First-principles data

compound	symmetry	case	theory	remark	result	expt.
CsInTeCl6	F-43m	-	hybrid DFT (HSE06)	-	calculated E_g (direct) 3.40 eV	-
B2 YZn	-	uniaxial strain ε = +3% along [001]	MACE-MPA-0 (machine-learned potential)	without LO-TO splitting	highest phonon wavenumber at q = 0 (without LO–TO splitting) 129 cm-1	-
Ti3TaC2N2	R-3m	-	DFT-PBE	-	mean atomic volume 10.2 Å^3/atom	-
CoCl₂	No. 136	-	DFT-PBE	-	formation energy per atom -0.56 eV per atom	CoCl2 (hexagonal, R-3m): formation enthalpy -325.5 kJ/mol (298 K)
(PCl4)(SeCl5)	P4/nmm	-	r²SCAN+D4	-	calculated VBM–CBM gap 1.02 eV	-
LiCo6Si4P2	P6/mmm	-	DFT-PBE	-	density ρ 5.90 g cm⁻³; cohesion energy 4.89 eV per atom; total density of states (TDOS) at E_F 0.22 per eV per atom	-
LaYIr₂P₂	No. 44	-	DFT (r2SCAN)	-	density ρ 9.45 g cm⁻³; energy relative to the most stable decomposition products 38 meV per atom; total density of states (TDOS) at E_F 0.53 per eV per atom	-
ScIn2GaN4	Cm	at 5 GPa	DFT-PBEsol	-	mean atomic volume 13.6 Å^3/atom	-
ordered Ta₀.₅Nb₀.₅C	No. 164	-	DFT-PBE	without LO-TO splitting	highest phonon wavenumber at q = 0 (without LO–TO splitting) 600 cm-1	-
MgSO4	I-4	-	HSE06@PBE	-	calculated minimum direct energy gap 7.447 eV	-
rock-salt TaC	Fm-3m	at 6 GPa	DFT (LDA)	-	mean atomic volume 10.6 Å^3/atom	TaC (Fm-3m) at ambient pressure: volume 11.04 Å³/atom (diffraction)
ScNi₂Zn₃	No. 191	-	DFT (r2SCAN)	-	formation energy per atom -0.35 eV per atom	-
Cs4VSiP4	P42/m	-	DFT (r2SCAN)	the magnetic order is undecided	highest magnetic moment on any atom 1.15 μ_B; magnetisation μ_0M 0.03 T; energy gain of the FM state over the most stable alternative spin configuration 0.0 meV per magnetic atom	-
PNF₂	No. 36	-	the Bethe-Salpeter equation for an X-ray absorption spectrum (on r²SCAN's bands)	-	BSE absorption cross-section at the first F K-edge peak 2.105 Mb	-
CaZnC2O6	R-3	-	PET-OMAD-S (machine-learned potential)	-	C44 36.21 GPa; Poisson's ratio (Hill) 0.327; longitudinal sound velocity v_l (polycrystalline) 6.492 km s⁻¹; S-wave velocity of the polycrystalline material 3.290 km s⁻¹; Debye temperature (elastic) 498.9 K	-
Zr5RuSb2	I4/mcm	-	DFT (r2SCAN)	-	formation energy per atom -0.66 eV per atom	-